{"formula": "Rb2UCl4F2", "sg": "C2/m", "xc": "r²SCAN+U", "calculated E_g^dir [eV]": 2.18, "calculated SOC-corrected band gap [eV]": 1.93}
{"formula": "Rb3AcBi2Se6", "sg": "C2/m", "xc": "HSE", "calculated E_g^dir [eV]": 2.73, "calculated SOC-corrected band gap [eV]": 2.08, "calculated direct band gap with SOC [eV]": 2.10}
{"formula": "MnInAlF6", "sg": "P312", "xc": "r²SCAN+U", "calculated E_g^dir [eV]": 4.25}
{"formula": "Fr2NaLuI6", "sg": "Fm-3m", "xc": "HSE", "calculated E_g^dir [eV]": 4.44, "calculated SOC-corrected band gap [eV]": 4.18, "calculated direct band gap with SOC [eV]": 4.18}
{"formula": "NaCuZrSe3", "sg": "Pnma", "xc": "HSE", "calculated E_g^dir [eV]": 1.00, "calculated SOC-corrected band gap [eV]": 0.97, "experimental value": "optical gap = 1.0 eV (at an unstated temperature, by diffuse reflectance, on a powder)"}
{"formula": "delafossite CuAlO2", "sg": "R-3m", "xc": "HSE", "calculated E_g^dir [eV]": 3.99, "density [g/cm3]": 5.11, "energy above the convex hull of competing phases [meV per atom]": -35, "experimental value": "density = 5.06 g/cm³ (delafossite)"}
{"formula": "CaMn2O4", "sg": "Cmcm", "xc": "HSE", "calculated E_g^dir [eV]": 1.63}
{"formula": "TbInSb2", "sg": "P3m1", "xc": "r²SCAN+rVV10", "remark": "4f levels left out", "calculated E_g^dir [eV]": 0.49}
{"formula": "cassiterite (tin dioxide)", "xc": "r²SCAN", "calculated E_g^dir [eV]": 1.77, "calculated SOC-corrected band gap [eV]": 1.77, "experimental value": "band gap = 3.8 eV (rutile, powder, UV-vis-NIR diffuse reflectance), band gap = 3.5 eV (approximate)"}
{"formula": "Tl2ScInF6", "sg": "R-3", "xc": "HSE", "calculated E_g^dir [eV]": 4.08, "calculated SOC-corrected band gap [eV]": 3.26, "calculated direct band gap with SOC [eV]": 3.91}
{"formula": "La2GeS5", "sg": "P21/c", "xc": "HSE", "calculated E_g^dir [eV]": 3.16, "calculated SOC-corrected band gap [eV]": 3.02}
{"formula": "C14H12N6O6Zn", "sg": "P21/c", "xc": "HSE", "calculated E_g^dir [eV]": 3.25, "calculated SOC-corrected band gap [eV]": 3.23}
{"formula": "In2GeF6", "sg": "P-3m1", "xc": "r²SCAN", "calculated E_g^dir [eV]": 4.01}
{"formula": "InAsSe3S", "sg": "P1", "xc": "HSE", "calculated E_g^dir [eV]": 2.42, "calculated SOC-corrected band gap [eV]": 1.92}
{"formula": "NaTmGeO4", "sg": "Pnma", "xc": "HSE", "remark": "4f levels left out", "calculated E_g^dir [eV]": 5.67}
{"formula": "dimagnesium carbide (Mg2C)", "sg": "Fm-3m", "xc": "GW (G0W0 from r²SCAN)", "calculated E_g^dir [eV]": 2.49, "quasiparticle residue at the top of the valence band": 0.75, "Z(CBM)": 0.80}